1. CoZr2 [I4/mcm]: PBEsol+DMFT electronic specific heat coefficient 9.144 mJ/(mol K²) [experimental value: Sommerfeld coefficient = 27.99 mJ/(mol K²) (at a low temperature, by calorimetry)]
2. ordered TiPtSi0.25Ge0.75 [P-43m]: DFT (PBEsol) coefficient of linear expansion at 300 K averaged over the three principal axes 6.810 ppm/K, thermodynamic Grüneisen parameter γth at 300 K 1.577, constant-pressure heat capacity (Cp) at 300 K 69.24 J/(mol K), third-law entropy at 298.15 K 87.78 J/(mol K)
3. Pt2Si3Y3 [Cmcm]: r2SCAN meta-GGA convex hull distance ΔE_hull 1 meV atom⁻¹, cohesive energy 5.91 eV per atom, DOS at the Fermi level 0.25 per eV per atom, unenhanced Sommerfeld coefficient γ 4.72 mJ/(mol K²), density ρ 7.85 g/cm^3, spin-orbit-corrected formation energy per atom -1.187 eV per atom
4. ScRhPt2 [P4/mmm], -2% uniaxial strain along [100]: PBEsol+DMFT electronic specific heat coefficient 8.024 mJ/(mol K²)
5. Cu3Sn with Au on 6 of 30 Cu sites and Al on 2 of 10 Sn sites: r2SCAN meta-GGA relative formation volume ΔVf/V_elements -7.20 %, formation energy relative to the pure elements -0.0552 eV/atom, energy relative to competing phases 0.050 eV/atom
6. AlAu2Mg [P6_3/mmc]: r2SCAN meta-GGA convex hull distance ΔE_hull 0.0 meV atom⁻¹, cohesive energy 3.57 eV per atom, DOS at the Fermi level 0.21 per eV per atom, unenhanced Sommerfeld coefficient γ 1.96 mJ/(mol K²), density ρ 10.35 g/cm^3, spin-orbit-corrected formation energy per atom -0.560 eV per atom
7. Ca2InGa2 [C2/m]: r2SCAN meta-GGA convex hull distance ΔE_hull 47 meV atom⁻¹, cohesive energy 3.00 eV per atom, DOS at the Fermi level 0.36 per eV per atom, unenhanced Sommerfeld coefficient γ 4.25 mJ/(mol K²), density ρ 4.46 g/cm^3
8. NiTi4(PO4)6 [R-3]: r2SCAN+U vibrational entropy at 50 K 28 J/(mol K), vibrational entropy at 100 K 119 J/(mol K), vibrational entropy at 200 K 336 J/(mol K), vibrational entropy at 298 K 532 J/(mol K), vibrational entropy at 600 K 994 J/(mol K), vibrational entropy at 1000 K 1396 J/(mol K)
9. BaGa2Ir [P6_3/mmc]: r2SCAN meta-GGA convex hull distance ΔE_hull 37 meV atom⁻¹, cohesive energy 4.29 eV per atom, DOS at the Fermi level 0.72 per eV per atom, unenhanced Sommerfeld coefficient γ 6.76 mJ/(mol K²), density ρ 8.24 g/cm^3, spin-orbit-corrected formation energy per atom -0.578 eV per atom
10. MnO6Sn2Zn [R3]: r2SCAN+U isochoric molar heat capacity at 50 K 29 J/(mol K), isochoric molar heat capacity at 100 K 80 J/(mol K), isochoric molar heat capacity at 200 K 155 J/(mol K), isochoric molar heat capacity at 298 K 195 J/(mol K), isochoric molar heat capacity at 600 K 233 J/(mol K), isochoric molar heat capacity at 1000 K 243 J/(mol K)
11. Ni2PdZn [P4/mmm]: PBEsol+DMFT electronic specific heat coefficient 52.76 mJ/(mol K²)
12. YZn2Ga3 [P-1]: r2SCAN meta-GGA convex hull distance ΔE_hull 90 meV atom⁻¹, cohesive energy 2.94 eV per atom, DOS at the Fermi level 0.26 per eV per atom, unenhanced Sommerfeld coefficient γ 3.72 mJ/(mol K²), density ρ 6.40 g/cm^3
13. CsCl-type MnNi: r2SCAN meta-GGA convex hull distance ΔE_hull 0.0 meV atom⁻¹, cohesive energy 4.23 eV per atom, DOS at the Fermi level 0.51 per eV per atom, unenhanced Sommerfeld coefficient γ 2.40 mJ/(mol K²), density ρ 7.57 g/cm^3 [experimental value: MnNi (L1_0, P4/mmm): Sommerfeld coefficient = 0.62 mJ/(mol K²) (low-temperature specific heat)]
14. tetragonal platinum(II) oxide (PtO): r2SCAN meta-GGA minimum optical phonon frequency ω_min at the Γ point (imaginary modes negative) 135.7 cm-1, coefficient of linear expansion at 300 K averaged over the three principal axes 4.602 ppm/K, linear thermal expansion coefficient perpendicular to the c axis at 300 K 3.650 ppm/K, CTE ∥ c at 300 K 6.506 ppm/K, thermodynamic Grüneisen parameter γth at 300 K 1.173, constant-pressure heat capacity (Cp) at 300 K 37.94 J/(mol K)
15. Ag5RhSc6 [Cmmm]: r2SCAN meta-GGA convex hull distance ΔE_hull 12 meV atom⁻¹, cohesive energy 4.05 eV per atom, DOS at the Fermi level 0.68 per eV per atom, unenhanced Sommerfeld coefficient γ 19.2 mJ/(mol K²), density ρ 6.53 g/cm^3
16. CoRh2 [C2/m], ε_[010] = +0.75%, uniaxial: PBEsol+DMFT electronic specific heat coefficient 28.827 mJ/(mol K²)
17. LaMg4Zn [P-62m]: r2SCAN meta-GGA convex hull distance ΔE_hull 2 meV atom⁻¹, cohesive energy 2.22 eV per atom, DOS at the Fermi level 0.38 per eV per atom, unenhanced Sommerfeld coefficient γ 5.40 mJ/(mol K²), density ρ 3.49 g/cm^3
18. TiCrGe [I4/mmm]: r2SCAN meta-GGA convex hull distance ΔE_hull 2 meV atom⁻¹, cohesive energy 4.46 eV per atom, DOS at the Fermi level 0.51 per eV per atom, unenhanced Sommerfeld coefficient γ 3.63 mJ/(mol K²), density ρ 6.27 g/cm^3
19. Se2SiSr2Te2 [P2_1/m]: a learned potential, harmonic, on a structure that the potential relaxed and DFT didn't edge ratio ν_high/ν_low of the lowest-lying vibrational band gap predicted by an ML potential (1 for a gapless spectrum) 1.17, vibrational zero-point energy calculated with a machine learning force field 26.7 meV atom⁻¹, MLIP vibrational entropy S_vib at 298 K 289.1 J/(mol K)
20. Ni3P [Pnma]: r2SCAN meta-GGA convex hull distance ΔE_hull 20 meV atom⁻¹, cohesive energy 4.75 eV per atom, DOS at the Fermi level 0.56 per eV per atom, unenhanced Sommerfeld coefficient γ 5.28 mJ/(mol K²), density ρ 7.93 g/cm^3 [experimental value: Ni3P (I-4): Sommerfeld coefficient = 5.76 mJ/(mol K²) (single crystal), density = 7.9 g/cm³ (pycnometry)]
21. B2Rh5TiY2 [P4/mbm]: r2SCAN meta-GGA convex hull distance ΔE_hull 30 meV atom⁻¹, cohesive energy 6.10 eV per atom, DOS at the Fermi level 0.26 per eV per atom, unenhanced Sommerfeld coefficient γ 6.2 mJ/(mol K²), density ρ 8.78 g/cm^3
22. Cu2RhIn [P4/mmm]: r2SCAN meta-GGA convex hull distance ΔE_hull 67 meV atom⁻¹, cohesive energy 4.10 eV per atom, DOS at the Fermi level 0.23 per eV per atom, unenhanced Sommerfeld coefficient γ 2.16 mJ/(mol K²), density ρ 10.09 g/cm^3
23. MgPt5Si [P4/mmm]: r2SCAN meta-GGA convex hull distance ΔE_hull 11 meV atom⁻¹, cohesive energy 5.66 eV per atom, DOS at the Fermi level 0.60 per eV per atom, unenhanced Sommerfeld coefficient γ 9.80 mJ/(mol K²), density ρ 15.86 g/cm^3, spin-orbit-corrected formation energy per atom -0.658 eV per atom
24. α-osmium tetraphosphide (OsP4): DFT (PBEsol) minimum optical phonon frequency ω_min at the Γ point (imaginary modes negative) 144.3 cm-1, coefficient of linear expansion at 300 K averaged over the three principal axes 4.723 ppm/K, thermodynamic Grüneisen parameter γth at 300 K 1.178, constant-pressure heat capacity (Cp) at 300 K 101.05 J/(mol K), third-law entropy at 298.15 K 96.10 J/(mol K)
25. Ga5Ru6Ta [Cmmm]: r2SCAN meta-GGA convex hull distance ΔE_hull 0.0 meV atom⁻¹, cohesive energy 5.45 eV per atom, DOS at the Fermi level 0.66 per eV per atom, unenhanced Sommerfeld coefficient γ 18.6 mJ/(mol K²), density ρ 11.37 g/cm^3, spin-orbit-corrected formation energy per atom -0.455 eV per atom
26. Al3BCr8 [P422]: PBEsol+DMFT electronic specific heat coefficient 30.77 mJ/(mol K²)
27. BaTiRuO6 [P-31m], at 3 GPa: PBEsol+DMFT electronic specific heat coefficient 12.978 mJ/(mol K²)
28. BiNSr4Te [I4mm]: r2SCAN+rVV10 isochoric molar heat capacity at 50 K 84.7 J/(mol K), isochoric molar heat capacity at 100 K 130.2 J/(mol K), isochoric molar heat capacity at 200 K 158.2 J/(mol K), isochoric molar heat capacity at 298 K 165.9 J/(mol K), isochoric molar heat capacity at 600 K 172.2 J/(mol K), isochoric molar heat capacity at 1000 K 173.6 J/(mol K)
29. Ac3Ga5O14Pb [P321]: r2SCAN meta-GGA vibrational entropy at 50 K 55 J/(mol K), vibrational entropy at 100 K 166 J/(mol K), vibrational entropy at 200 K 368 J/(mol K), vibrational entropy at 298 K 534 J/(mol K), vibrational entropy at 600 K 881 J/(mol K), vibrational entropy at 1000 K 1162 J/(mol K)
30. BaLa2P [R-3m]: r2SCAN+rVV10 convex hull distance ΔE_hull 101 meV atom⁻¹, cohesive energy 4.37 eV per atom, DOS at the Fermi level 0.51 per eV per atom, unenhanced Sommerfeld coefficient γ 4.84 mJ/(mol K²), density ρ 4.61 g/cm^3
31. AuI8Mn2 [C2/m]: r2SCAN+U+rVV10 convex hull distance ΔE_hull 115 meV atom⁻¹, DOS at the Fermi level 0.20 per eV per atom, unenhanced Sommerfeld coefficient γ 5.1 mJ/(mol K²), density ρ 5.16 g/cm^3, spin-orbit-corrected formation energy per atom -0.359 eV per atom
32. amorphous Zn0.42Sn0.31Zr0.22In0.05O1.555: r2SCAN+rVV10 (remark: a learned potential made the glass) vibrational entropy at 300 K 2.51 k_B per atom, zero point energy EZP 64.0 meV atom⁻¹